Formula, Symmetry, Case, Theory, Remark, Result, measured
calcium niobium nitride (Ca2NbN3), "C2/c, #15", "-3% biaxial strain in the (010) plane, other dimensions held", B1WC, -, computed lowest direct band-gap energy E_dir 3.450 eV, -
Ca-Ag-In compound Ca2AgIn, "P4/mmm, #123", -, PBEsol, -, ΔHf -0.4 eV atom⁻¹, -
potassium protactinium oxide (KPaO3), "Pm-3m, #221", -, r²SCAN, -, K0 144 GPa, -
C14H16Cl2N2O6, "P-1, #2", -, r2SCAN+rVV10, -, absolute value of eQV_zz/h at the chlorine nucleus 72.6 MHz; highest nuclear quadrupole resonance frequency of chlorine 36.4 MHz, -
zirconium telluride (Zr7Te), "Fm-3m, #225", -, r²SCAN, -, λ_dip (reflectance) 570 nm; R_min at the reflectivity dip 53 %, -
InAg2AsSe4, "P1, #1", -, r2SCAN+rVV10, -, principal component of the electric field gradient at the indium site -8.85 ×10²¹ V/m²; electric field gradient asymmetry η at the indium nucleus 0.89; absolute value of eQV_zz/h at the indium nucleus 165 MHz; highest nuclear quadrupole resonance frequency of indium 25.7 MHz; principal component of the electric field gradient at the arsenic site -10.3 ×10²¹ V/m²; electric field gradient asymmetry η at the arsenic nucleus 0.23, -
Cd2AgTeO6, "P1, #1", -, r²SCAN, -, magnetization M 0.0 μB per atom, -
scandium molybdenum carbide (Sc5Mo2C7), "Cmmm, #65", -, r²SCAN, -, principal component of the electric field gradient at the molybdenum site -17.1 ×10²¹ V/m²; electric field gradient asymmetry η at the molybdenum nucleus 0.59; absolute value of eQV_zz/h at the molybdenum nucleus 9.10 MHz; highest nuclear quadrupole resonance frequency of molybdenum 2.58 MHz, -
La8RuPd2C, P2/m, -, r²SCAN, -, partial DOS of La 5d states at EF per eV and La atom 0.97; partial DOS of La 4f states at EF per eV and La atom 0.088; partial DOS of Ru 4d states at EF per eV and Ru atom 0.26; partial DOS of Pd 4d states at EF per eV and Pd atom 0.084; partial DOS of C 2p states at EF per eV and C atom 0.23, -
gallium aluminum nitride (GaAlN2), "P3m1, #156", "point defect H_i, in the growth that favours it most", r2SCAN with HSE06 band edges, -, ΔEf(q = +1) with the Fermi energy at the VBM 0.07 eV; ΔEf(q = 0) with the Fermi energy at the VBM 3.56 eV; ΔEf(q = -1) with the Fermi energy at the VBM 5.57 eV, -
beta-barium fluorozirconate, -, -, r²SCAN, has imaginary modes, phonon cut-off frequency ν_max 595 cm-1; highest LO phonon frequency at Γ 594 cm-1, -
Sc2GeO5, C2/c, -, r²SCAN, -, ΔHf -3.1 eV atom⁻¹, -
Ru2MnGe, Fm-3m, -, PBE, -, cell parameter a 6.001 Å, a = 5.985 Å (powder)
zirconium telluride (Zr5Te4), "I4/m, #87", dilute-limit Ir incorporation, r²SCAN, it replaces Te; with a chemical potential of -2.06 eV for the replaced atom, heat of solution ΔH_sol from the pure element 0.07 eV, -
palladium silicide (Pd3Si), "P42/n, #86", -, r²SCAN, -, volume per atom 14 A^3/atom, -
Zr-Mo-Ag compound Zr2MoAg, "P4/mmm, #123", -, LAK, -, computed band-gap energy 0.0 eV, -
Cs4Mn3InCl12, Im-3m, -, HSE06, -, maximum absolute site-projected moment within Mn spheres 4.42 μ_B; maximum absolute site-projected moment within In spheres 0.29 μ_B, -
Tl6SCl4, P4/mnc, "(100) surface, ending in half a plane of Tl2S over Tl", r2SCAN+rVV10, -, average surface stress (fxx + fyy)/2 (positive in tension) 0.3 N/m, -
PtBr (platinum monobromide), "R-3m, #166", -, r2SCAN+rVV10 shifted to the HSE06 gap, -, computed absorption edge offset above Eg 0.31 eV; direct absorption onset at α = 10 μm⁻¹ 1.71 eV; direct absorption coefficient at 589 nm 49 per μm; theoretical maximum power conversion efficiency of a 0.5 μm thick solar cell from direct absorption 23.6 %, -
scandium chromium oxide (Sc3CrO6), "R-3, #148", at 600 K, r2SCAN+U, -, "lattice contribution to the thermal conductivity along a within one grain of size 100 nm 6.7 W/(m K); phonon thermal conductivity in the b direction inside one 100 nm grain 6.7 W/(m K); single-grain lattice thermal conductivity κl (c axis, 100 nm grain) 5.8 W/(m K)", -
Pt-Tl compound PtTl2, "I4/mcm, #140", -, r²SCAN, -, partial DOS of Pt 5d states at EF per eV and Pt atom 0.24; partial DOS of Tl 6s states at EF per eV and Tl atom 0.064; partial DOS of Tl 6p states at EF per eV and Tl atom 0.32, -
barium silver cobalt fluoride (Ba2AgCo3F12), "C2/m, #12", -, r2SCAN+U, -, Curie temperature 25 K; T_ord (mean field) 57 K; Curie–Weiss temperature -76 K; bandwidth of the spin-wave dispersion 12 meV; stiffness constant D in the magnon dispersion E = Dq² 59 meV Å²; exchange stiffness A 0.19 pJ/m, -
Ag2Ga2Te3S, C2, -, r²SCAN, signs depend on the cell's orientation, SHG tensor component d14 73.0 pm/V; SHG tensor component d16 -66.6 pm/V; SHG tensor component d23 66.2 pm/V; SHG tensor component d22 10.7 pm/V, -
Ti3Ga2, P4/mbm, -, r²SCAN, -, ΔHf -0.5 eV atom⁻¹, -